Computed values

compound & space group & system & measured & method & remark & result \\
\hline
Ta2NbC3 & P-3m1, No. 164 & - & - & DFT (PBEsol) & - & (ρλ)_ab 7.309 10⁻¹⁶ Ω m²; ρλ along the c-axis 7.672 10⁻¹⁶ Ω m²; Poisson's ratio (Hill) 0.224; isotropic aggregate VP 7.187 km/s; aggregate shear-wave velocity VS 4.289 km/s; Debye temperature (elastic) 636.1 K \\
C2H4O2Se2 & P2_1, No. 4 & - & - & r2SCAN+D3 & - & volume 14.9 A^3/atom \\
ZnSnP2 & Pmc21 & - & - & HSE06 hybrid DFT & - & net spin moment 0.00 μB/atom \\
TiSi2C3 & I-4m2 & +1% biaxial strain in the (001) plane, other dimensions held & - & DFT (PBEsol) & - & strain energy Es 2.909 meV per atom; mean in-plane normal stress in the tension-positive convention 4.381 GPa \\
Al2InPAs2 & P3m1, No. 156 & - & - & PBEsol+D3(BJ) & - & theoretical electronic band gap 0.86 eV \\
Eu2Os3B5 & C2 & - & - & r2SCAN meta-GGA & - & formation energy per atom -0.47 eV atom⁻¹ \\
RaNi12B6 & Cmc21 & - & - & r2SCAN meta-GGA & - & formation energy per atom -0.28 eV atom⁻¹ \\
CdAs2 & I4122 & at 1.5 GPa & CdAs2 (I4122) at ambient pressure: electron mass = 0.2 m_e & DFT (PBEsol) & doubtful: the gap is so narrow that the bands may be inverted & conduction-band effective mass 0.20 m₀ \\
B2 RuTi & Pm-3m, No. 221 & +1% isotropic strain within the (001) plane & unstrained RuTi (Pm-3m): volume = 14.47 Å³/atom (diffraction) & PBE+rVV10L & - & volume 14.7 A^3/atom \\
CaGa2Te4 & P-42m & - & - & r2SCAN+rVV10 & - & net spin moment 0.00 μB/atom \\
BaTl2GeTe4 & I-42m, No. 121 & - & - & r2SCAN+rVV10 & - & theoretical density 6.84 g cm⁻³; E_coh per atom 3.32 eV atom⁻¹ \\
HgLi2Br4 & P-42m, No. 111 & - & - & PBEsol, for one domain at 0 K & - & absolute c-axis piezoelectric strain coefficient d33 0.0 pC/N \\
FeCuF6 & R-3, No. 148 & - & - & DFT (PBE) & - & theoretical density 3.57 g cm⁻³; signed distance to the hull of all other phases (positive above) -38 meV per atom; E_coh per atom 3.75 eV atom⁻¹; total DOS at the Fermi energy 0.07 per eV per atom \\
Li4BaTe3 & P4/mmm & element: Ba & - & r2SCAN, harmonic & - & square root of the one-axis MSD of barium atoms at 298 K calculated with the r²SCAN functional 0.147 Å \\
AgTbO2 & R-3m, No. 166 & - & - & r2SCAN meta-GGA & - & volume 16.7 A^3/atom \\
Be2Pt3Pd3Ca4 & R-3m, No. 166 & - & - & r2SCAN meta-GGA & - & theoretical density 8.63 g cm⁻³; signed distance to the hull of all other phases (positive above) 39 meV per atom; E_coh per atom 4.56 eV atom⁻¹; total DOS at the Fermi energy 0.27 per eV per atom \\
InLi2PS4 & I-42m, No. 121 & - & - & TASK & - & theoretical Eg^dir − Eg (TASK) 0.13 eV \\
Al2NP & Pmc21 & - & - & WC & - & theoretical min. direct gap 0.622 eV \\
CdSr2Ge & Fm-3m, No. 225 & - & - & r2SCAN meta-GGA & - & formation energy per atom -0.50 eV atom⁻¹ \\
zinc-blende boron phosphide & - & -2% [111] uniaxial strain & unstrained BP (F-43m): volume = 11.68 Å³/atom (diffraction) & DFT (PBEsol) & - & volume 11.3 A^3/atom \\
lanthanum beryllate (La2Be2O5) & C2/c, No. 15 & - & - & HSE06, on the structure from r2SCAN, of the electrons alone, at long wavelengths & - & refractive index n (HSE06) 1.995; Δn (HSE06) 0.072 \\
Sc2InAl2N5 & Immm & -3% uniaxial strain along [100] & - & DFT (PBEsol) & - & volume 10.3 A^3/atom \\
NaCsAs2 & P2_12_12_1, No. 19 & - & - & r2SCAN meta-GGA & - & formation energy per atom -0.57 eV atom⁻¹ \\
Hg3Sb2Se6 & I-43m & - & - & an optimally tuned hybrid with spin-orbit coupling & - & theoretical electronic band gap 2.57 eV \\
GaBiSr2O6 & P2_1/c, No. 14 & - & - & r2SCAN meta-GGA & - & formation energy per atom -2.19 eV atom⁻¹ \\
Sn2CuAg & P3m1, No. 156 & - & - & DFT (PBEsol) & without LO-TO splitting & highest Γ-point phonon frequency 189 cm-1 \\
BaSi2 & Cmmm & (130) surface & - & DFT (PBE) & - & work function 3.00 eV \\
CsIClF & R3m, No. 160 & - & - & HSE06 hybrid DFT & - & theoretical electronic band gap 3.76 eV \\
HfSiC2 & R3m, No. 160 & - & - & r2SCAN meta-GGA & - & unit-cell edge length a 3.299 Å; lattice parameter c 16.68 Å; theoretical density 7.309 g cm⁻³; mean nearest-neighbour distance 1.965 Å; shortest center-to-vertex distance in the Hf coordination polyhedron 2.096 Å; longest Hf bond length in the first coordination shell 2.213 Å \\
L12 In3Y & - & under biaxial strain of -4.5% in the (001) plane, other dimensions fixed & unstrained In3Y (Pm-3m): band gap = 0 eV (a metal, no gap) & r2SCAN meta-GGA & - & theoretical electronic band gap 0.00 eV \\
Tl2RhLi & Cmcm, No. 63 & - & - & r2SCAN meta-GGA & - & theoretical electronic band gap 0.00 eV \\
fluorite cadmium fluoride & - & -3% [001] uniaxial strain & - & DFT (PBE) & - & strain energy Es 5.885 meV per atom; uniaxial stress σ (positive in tension) -4.115 GPa \\